First-principles data

| crystal | space group | system | theory | result | expt. |
|---|---|---|---|---|---|
| ScLu₂AlO₆ | C2/m, no. 12 | - | MACE-MPA-0+D3(BJ) (machine-learned potential) | lowest Γ-point phonon frequency excluding acoustic modes (imaginary reported as negative) -77.77 cm⁻¹ | - |
| ordered Mg₀.₇₅Cd₀.₂₅O | C2/m, no. 12 | - | PBEsol | lowest Γ-point phonon frequency excluding acoustic modes (imaginary reported as negative) 140.1 cm⁻¹; direction-averaged optical dielectric constant 3.870; zero-frequency electronic refractive index (directional average) 1.967 | - |
| InGa₂BN₄ | R3m, no. 160 | - | PBEsol | lowest Γ-point phonon frequency excluding acoustic modes (imaginary reported as negative) 69.80 cm⁻¹ | - |
| HfIrAuIn | F4̄3m, no. 216 | - | PET-OMAD-S (machine-learned potential) | lowest Γ-point phonon frequency excluding acoustic modes (imaginary reported as negative) 60.89 cm⁻¹ | - |
| Cu₂PdZn₄ | I4/mmm, no. 139 | - | PET-OMAD-S (machine-learned potential) | lowest Γ-point phonon frequency excluding acoustic modes (imaginary reported as negative) 53.54 cm⁻¹ | - |
| NbGa | Cmcm | -1.5% biaxial strain in the (010) plane, other dimensions held | HSEsol | lowest Γ-point phonon frequency excluding acoustic modes (imaginary reported as negative) 97.55 cm⁻¹ | - |
| β-gallium(II) selenide | P6₃/mmc, no. 194 | - | r²SCAN+D3(BJ) | lowest Γ-point phonon frequency excluding acoustic modes (imaginary reported as negative) 18.30 cm⁻¹; κl,avg (300 K) 16.99 W/(m·K); lattice thermal conductivity perpendicular to the c axis at room temperature 24.83 W/(m·K); mean phonon thermal conductivity κph at room temperature, excluding phonon-isotope scattering 17.86 W/(m·K) | GaSe (P-6m2): thermal conductivity 2 W/(m K) (single crystal, along c, 300 K, read from curves of Guseinov & Rasulov 1966); GaSe (phase not stated): thermal conductivity 9 W/(m K) (in the basal plane) |
| SrCa₂NSb | P4/mmm, no. 123 | - | PET-MAD-S 1.6+D3(BJ) (machine-learned potential) | lowest Γ-point phonon frequency excluding acoustic modes (imaginary reported as negative) 84.54 cm⁻¹ | - |